DFT results

LiNdGe [P-62m] was studied in r2SCAN + SOC (remark: The undoped crystal's own electrons and holes change the coefficient by 10 μV/K or more up to 10²⁰ per cm³ at 300 K, up to 10²⁰ at 600 K and up to 10²¹ at 900 K, and the second set's often at heavier doping and lower temperature too. Those values, of which some even have their sign reversed, hang on the overlap, and on giving electrons and holes the same relaxation time. r2SCAN can close a real gap. In the DFT code and without spin-orbit coupling, HSE06 gives these bands no gap), where its Seebeck coefficient along a at zero doping and T = 300 K equals -23 μV/K, its Seebeck coefficient along a at zero doping and T = 600 K equals -15 μV/K, its Seebeck coefficient along a at zero doping and T = 900 K equals -3 μV/K, its intrinsic Seebeck coefficient along the c axis at 300 K equals -65 μV/K, its intrinsic Seebeck coefficient along the c axis at 600 K equals -52 μV/K and its intrinsic Seebeck coefficient along the c axis at 900 K equals -40 μV/K.

The point defect Mg$_{\mathrm{Y}}$ in Ba$_{2}$Y$_{2}$O$_{5}$ [C2/m, no. 12] was studied in HSE06, where its (+/-) charge transition level above the VBM equals 0.94 eV and its (+/-) charge transition level below the CBM equals 3.41 eV.

C$_{13}$H$_{10}$CuN$_{2}$O$_{4}$ [P2$_{1}$, no. 4] was studied in r2SCAN+rVV10, where its atomic volume equals 10 A^3/atom.

Within r2SCAN+rVV10 with HSE06 band edges, the trigonal Te(10-10)/rhombohedral GeTe(11-20) heterointerface is found to have a valence band offset ΔE$_{v}$ (positive if lower in GeTe) of -0.452 eV and a conduction band offset ΔE$_{c}$ (positive if lower in GeTe) of -0.746 eV.

ordered Zr$_{0.5}$Ti$_{0.5}$Ta [F-43m, no. 216] was studied in r2SCAN, where its free-carrier plasma frequency equals 5.64 eV, its RMS Fermi velocity equals 4.32 ×10⁵ m/s, its product of electrical resistivity ρ and carrier mean free path λ equals 7.20 ×10⁻¹⁶ Ω m² and its charge-current spin polarization P$_{j}$ equals 26 %.

yttrium platinum antimonide [F-43m, no. 216] was studied in r2SCAN + SOC (remark: The undoped crystal's own electrons and holes change the coefficient by 10 μV/K or more up to 10¹⁸ per cm³ at 600 K and up to 10¹⁹ at 900 K, and the second set's often at heavier doping and lower temperature too. Those values hang on the gap, and on giving electrons and holes the same relaxation time. HSE06 gives these bands a gap of 0.58 eV), where its Seebeck coefficient at zero doping and T = 300 K equals -227 μV/K, its Seebeck coefficient at zero doping and T = 600 K equals 25 μV/K and its Seebeck coefficient at zero doping and T = 900 K equals 50 μV/K.

CrV$_{3}$Se$_{6}$ [P-1, no. 2] was studied in r2SCAN, where its root-mean-square displacement of Cr along one axis at 298 K equals 0.087 angstrom, its root-mean-square displacement of V along one axis at 298 K equals 0.097 angstrom and its root-mean-square displacement of Se along one axis at 298 K equals 0.089 angstrom.

Within WC, Na$_{2}$AgAuTe$_{2}$ [P-6m2, no. 187] is found to have an electronic DOS in a window of about ±0.2 eV centered on the Fermi energy of 0.028 states/eV per atom.

Within r2SCAN+rVV10, Sr substituting for Ba (next to 2 Pt and 1 S) in Ba8Pt3S [R-3m] (12.5% Sr) is found to have an electronic DOS in a window of about ±0.4 eV centered on the Fermi energy of 0.691 states/eV per atom.

Ag$_{2}$CuPS$_{4}$ [Pmn2$_{1}$, no. 31] was studied in HSE06, where its calculated band gap equals 2.2 eV.

SrMnO$_{2}$(SO$_{4}$) [P2$_{1}$/m, no. 11] was studied in r2SCAN+U, where its D$_{calc}$ equals 3.88 g/cm³ and its energy above the convex hull of competing phases equals 153 meV atom⁻¹.

Au$_{2}$ZnSnS$_{3}$Se [P1, no. 1] was studied in r2SCAN, where its lowest zone-centre optic mode frequency (negative when imaginary) equals 43.31 cm-1.

Sr3Ag2Au4 [C2/m] was studied in r2SCAN, where its Im ε$_{inter}$ at ħω = 3 eV equals 5.5 and its Im ε$_{inter}$ at ħω = 5 eV equals 4.4.

Within r2SCAN, FrLaF$_{4}$ [Pnma, no. 62] is found to have a root-mean-square displacement of Fr along one axis at 298 K of 0.121 angstrom, a root-mean-square displacement of La along one axis at 298 K of 0.084 angstrom and a root-mean-square displacement of F along one axis at 298 K of 0.119 angstrom.

Within r2SCAN with HSE06 band edges, the point defect V$_{\mathrm{Ga}}$ in α-silver gallium oxide is found to have an unpaired-electron count n$_{unp}$ at a net charge of -2 of 1 and an unpaired-electron count n$_{unp}$ at a net charge of -3 of 0.00.

The point defect Sr$_{\mathrm{K}}$ in KF·2H$_{2}$O [Pmc2$_{1}$, no. 26] was studied in r2SCAN+rVV10 with HSE06 band edges, where its (+/-) charge transition level above the VBM equals 5.86 eV and its (+/-) charge transition level below the CBM equals 1.42 eV.

Within r2SCAN, Mg5Rh2Pd [Immm] is found to have a formation energy of -0.5 eV atom⁻¹.

The point defect C$_{\mathrm{O}}$ in a-Hf$_{2}$Si$_{2}$N$_{2}$O$_{5}$ (site average) was studied in HSE06 (remark: this method failed its lab check in oxides; a learned potential made the glass), where its (2+/+) charge transition level above the VBM equals 1.90 eV, its (2+/+) charge transition level below the CBM equals 2.48 eV, its (+/0) charge transition level above the VBM equals 2.09 eV, its (+/0) charge transition level below the CBM equals 2.30 eV, its (0/-) charge transition level above the VBM equals 2.14 eV and its (0/-) charge transition level below the CBM equals 2.25 eV.

Within r2SCAN+rVV10, ZrTe2 [C2/m] is found to have an Im ε$_{inter}$ at ħω = 3 eV of 8.2 and an Im ε$_{inter}$ at ħω = 5 eV of 8.8.

C15 YIr$_{2}$ was studied in HSE06, corrected for spin-orbit coupling, where its formation energy equals -0.9 eV atom⁻¹. Experiment gives it a formation enthalpy of -178 kJ/mol (by direct-synthesis calorimetry).

Within PET-MAD-S 1.6 (machine-learned potential), Sn$_{7}$Se$_{5}$Te$_{2}$ [R-3m, no. 166] (fixed Pb$_{7}$Se$_{5}$Te$_{2}$ cell) is found to have a lowest zone-centre optic mode frequency (negative when imaginary) of -72.49 cm-1.

La$_{5}$Sc$_{4}$ [I4/mmm, no. 139] was studied in r2SCAN, where its formation energy equals 0.1 eV atom⁻¹.

cubic La$_{2}$Hf$_{2}$O$_{7}$(110) on monoclinic Zn$_{2}$V$_{2}$O$_{7}$(021) was studied in r2SCAN+rVV10, where its work of separation (WoS) equals 1.04 J/m^2, its shortest interatomic distance across the interface equals 1.74 angstrom and its interface dipole barrier equals -1.02 eV.

BaCaZr2O6 [Amm2] was studied in SevenNet-l3i5 (machine-learned potential), where its lowest zone-centre optic mode frequency (negative when imaginary) equals -93.75 cm-1.